Pb2SSn4Te5 (P3m1), +3% strain applied along the [11-20] axis by MACE-MPA-0 (machine-learned potential) → strain energy 2.475 meV/atom, uniaxial stress σ (positive in tension) 1.109 GPa
CdZr2 (I4/mmm) by DFT-r2SCAN → ε″ (interband, 3 eV) 14, ε″ (interband, 5 eV) 7.0
CCo3Sc(1 1 0) surface (Pm-3m), terminated by 2 Co over ScCoC by DFT-r2SCAN → work function φ 4.2 eV
LaTiTeO6 (P312) by DFT-r2SCAN → elastic constant C11 245 GPa, elastic constant C12 133 GPa, elastic constant C13 87.4 GPa, elastic constant C33 158 GPa, elastic constant C44 56.8 GPa, elastic constant C15 23.0 GPa
PdZn5 (P-62m) by DFT-r2SCAN → ρ(300 K) for 8 nm × 8 nm wire (r2SCAN, SOC-corrected where applicable) 15.5 μΩ cm, τ_Drude (300 K, r2SCAN, SOC-corrected where applicable) 11.5 fs, electrical resistivity due to phonon scattering at 77 K in the Ziman approximation, using r2SCAN with any correction for spin-orbit interaction 1.19 μΩ cm, plasma frequency (r2SCAN, with any SOC correction) 8.02 eV, d ln ρe-ph/dT at room temperature (r2SCAN, SOC-corrected where applicable) 0.353 % per K, electrical resistivity anisotropy ratio (max/min) 1.30
Cs2F4InRb (P2/m) by HSE12s → lowest zone-center optical phonon frequency (negative if imaginary) -89.38 cm-1
Li4MnO12VW2 (P1) by DFT-HSE06 → theoretical Eg^SOC 2.32 eV
Ge4Sc5 (C2/m) by DFT-r2SCAN → net magnetization 0.1 Bohr magnetons per atom
CrPt3 (Pm-3m), on the lattice of CrAu3 by rVV10 → near-Fermi-level density of states (DOS, window half-width ≈ 0.2 eV) 1.707 states/eV per atom, Fermi-surface average of vF 2.405 10⁵ m/s, spin polarization around the Fermi energy 52.10 %, largest local spin magnetic moment μ_spin 3.216 μB [observed: unstrained CrPt3 (Pm-3m): ordered moment 2.88 μB (for Cr, polarized neutron diffraction)]
Cu6Sn5 (C2/c) by DFT-r2SCAN → ε″ (interband, 3 eV) 8.8, ε″ (interband, 5 eV) 6.1
non-crystalline La2Hf2O7, Ce at the Hf position (Ce_Hf), site-averaged by DFT-r2SCAN (remark: the same calculation in HSE06 failed its lab check; a learned potential made the glass) → charge-state transition level (1+/0) referenced to the VBM 0.19 eV, charge-state transition level (0/1−) referenced to the VBM 2.80 eV
Sr3Ni4Ge4 (Immm) by DFT-r2SCAN → ε″ (interband, 0.5 eV) 66, ε″ (interband, 0.75 eV) 34, ε″ (interband, 1 eV) 32, ε″ (interband, 1.25 eV) 21, ε″ (interband, 1.5 eV) 15, ε″ (interband, 2 eV) 9.6